Calculated properties

When C12H12Cl2N2O4S [P-1, triclinic] is calculated with r2SCAN+rVV10, the formation energy from the elements is -0.35 eV atom⁻¹.
When Rb2ThPuTe4 [P2/m, monoclinic] is calculated with r2SCAN+rVV10, the formation energy from the elements is -1.45 eV atom⁻¹.
When LaMn2Si2N [Cmmm, orthorhombic] is calculated with PBEsol, the formation energy from the elements is -0.70 eV atom⁻¹.
When P2Se5 [P-1] (no spin) is calculated with r2SCAN+rVV10, the formation energy from the elements is 0.01 eV atom⁻¹.
When BiSb3 [P2/m, monoclinic] is calculated with r²SCAN, the formation energy from the elements is 0.01 eV atom⁻¹.
When LaNiAl [P21/c, monoclinic] is calculated with r²SCAN, the formation energy from the elements is -0.53 eV atom⁻¹.
We ran vdW-DF3-opt2 on a two-dimensional (2D) nanosheet of SiP and found that its formation energy from the elements is -0.08 eV atom⁻¹.
When Zn4La [I4/mmm] is calculated with LDA, the formation energy from the elements is -0.26 eV atom⁻¹. In experiments on Zn4La (Cmcm), the formation enthalpy is -162 kJ/mol (powder, 298 K, solution calorimetry in liquid tin).
We ran r2SCAN+U on Li2AgCu3O6 [C2/m, monoclinic] and found that its formation energy from the elements is -0.98 eV atom⁻¹.
We ran WC on K2TeSOF4 [Cm, monoclinic] (remark: doubtful: it includes the strain energy of another functional's geometry) and found that its formation energy from the elements is -1.87 eV atom⁻¹.
We ran BLYP on Ni7In3 [C2/m] (remark: doubtful: it includes the strain energy of another functional's geometry) and found that its formation energy from the elements is 0.13 eV atom⁻¹.
When Fe5Te4 [I4/m] is calculated with r²SCAN (remark: doubtful: it includes the strain energy of another functional's geometry), the formation energy from the elements is -0.02 eV atom⁻¹.
We ran HSE06 on KInTe2 [I4/mcm] and found that its formation energy from the elements is -0.84 eV atom⁻¹.
We ran r²SCAN on CuGa2O(SeO3)3 [Pmna, orthorhombic] and found that its formation energy from the elements is -1.19 eV atom⁻¹.
When Tl3Mn2SnBr9 [P-3m1, trigonal] is calculated with r2SCAN+U+rVV10, the formation energy from the elements is -0.99 eV atom⁻¹.
When Ag5In [P4/mmm, tetragonal] is calculated with r2SCAN+SOC, the formation energy from the elements is 0.01 eV atom⁻¹.